| formula | space group | system | functional | remark | result | experiment |
|---|---|---|---|---|---|---|
| monoclinic AsCsHgSe3 | P21/c | - | r2SCAN+rVV10 shifted to the HSE06 gap | - | refractive index n along [010] at λ = 589 nm 2.68; refractive index at 589 nm approximately along c* 2.92; refractive index for 589 nm light polarised at an angle of 7° to the a-axis 2.93 | - |
| SrLaMnTiO6 | Pc | - | r2SCAN+U | - | conduction-band density-of-states effective mass 0.99 m_0; conduction-band effective DOS at 300 K 2.5e+19 per cm³; separation between the lowest conduction band and the next one of the same spin 0.20 eV; effective mass (holes) 0.89 m_0; hole DOS mass mdh 2.9 m_0; effective DOS Nv (T = 300 K) 1.2e+20 per cm³ | - |
| rock-salt MnO | - | - | r2SCAN+rVV10 | - | computed energy gap 1.68 eV | band gap 3.6 eV |
| BiScSnO6 | P42nm | - | r2SCAN+rVV10 | - | E_f -2.12 eV atom⁻¹ | - |
| half-Heusler ScAuSn | F-43m | (100) surface, ending in half a plane of Au over ScSn, from the bulk band edges | DFT (r2SCAN) | - | surface electron affinity χ 3.85 eV | - |
| rhombohedral F3In | R-3c | hafnium-for-indium substitution | r2SCAN with HSE06 band edges | further charges may be stable | unpaired-electron count n_unp at a net charge of +1 0.00; unpaired-electron count n_unp at a net charge of 0 1 | - |
| cubic AuMgY4 | F-43m | - | DFT (r2SCAN) | - | E_f -0.38 eV atom⁻¹ | - |
| beta-Ca3N2 | - | calcium-site vacancy | hybrid DFT (HSE06) | - | (4+/3+) level relative to the valence band maximum 0.10 eV; (4+/3+) level's depth below the conduction band minimum 1.62 eV | - |
| tetragonal NbTaW6 | P4/mmm | - | DFT (r2SCAN) | - | room-temperature resistivity 5.1 micro-ohm cm | - |
| monoclinic Ac2CaCoO6 | P21/c | - | r2SCAN+U | - | E_f -2.87 eV atom⁻¹ | - |
| In2AsP | I-42d | (001) surface, ending in half a plane of In over AsP, from the bulk band edges | hybrid DFT (HSE06) | - | surface ionization energy 4.98 eV | - |
| orthorhombic GeS2 | Fdd2 | - | DFT-PBEsol | - | lowest zone-center optical phonon frequency (negative if imaginary) 29.16 cm⁻¹; mean electronic dielectric constant ε∞ 4.750; direction-averaged n(0) 2.180 | refractive index 2.25 (orthorhombic, single crystal, least principal value, yellow light) |
| PrNi5 | P6/mmm | - | DFT (r2SCAN) | - | modulus of rigidity (G) 68.1 GPa; Young modulus 178 GPa; Poisson's ratio (μ) 0.31; ρ 8.68 g/cm3; incompressibility K 152 GPa; universal anisotropy factor AU 0.16 | density 8.55 g/cm³ (CaCu5 type, X-ray density from lattice constants) |
| monoclinic CrScW4 | Cm | under 3 GPa pressure | HSE12 | - | D(E) averaged from about 0.2 eV below to about 0.2 eV above EF 0.490 states/eV per atom | - |
| TiPt | Cmcm | - | hybrid DFT (HSE06) | - | computed energy gap 0.00 eV | - |
| rhombohedral Cl9Cs3Hg2Mn | R-3m | - | r2SCAN+rVV10 | - | modulus of rigidity (G) 9 GPa; Young modulus 24 GPa | - |
| tetragonal Hf10RuSb5 | I422 | - | DFT (r2SCAN) | - | antimony 5p occupation number per atom 3.5; occupied Sb 5p band center relative to the Fermi level -4.13 eV | - |
| V5MoGe2 | P-4m2 | - | DFT (r2SCAN) | - | average atomic basin volume of vanadium from Bader analysis 11.3 Å3; average atomic basin volume of molybdenum from Bader analysis 16.9 Å3; average atomic basin volume of germanium from Bader analysis 17.5 Å3 | - |
| Ho2Ni2Al | Immm | (001) surface | RPBE | - | RPBE adsorption energy of N -1.04 eV | - |
| Pd8Si2Te | C2/m | - | DFT (r2SCAN) | metallic, and in good metals electrons carry most of the heat | bulk modulus divided by modulus of rigidity 3.35; longitudinal sound velocity 4.56 km s⁻¹; transverse acoustic velocity 2.11 km s⁻¹; vm 2.37 km s⁻¹; TD 284 K; glass limit of κ_lat 0.79 W/m-K | - |
| tetragonal CuNiSn | P42/mmc | - | DFT (r2SCAN) | - | average interband ε₂ between 800 and 2500 nm 17 | - |
| CaMo3O(PO4)3 | P21/m | - | r2SCAN+U | - | magnetization 0.13 T | - |
| trigonal C6Si5Sn | P3m1 | - | DFT (r2SCAN) | - | lowest zone-center optical phonon frequency (negative if imaginary) 97.07 cm⁻¹; κl,avg (300 K) 149.3 W/m-K; κL perpendicular to c at 300 K 195.7 W/m-K; isotopically pure lattice thermal conductivity κ_pure at 300 K, averaged over x, y and z 186.1 W/m-K | - |
| CaAl2Ge2 | P-3m1 | - | DFT-PBEsol | - | K0 62 GPa | - |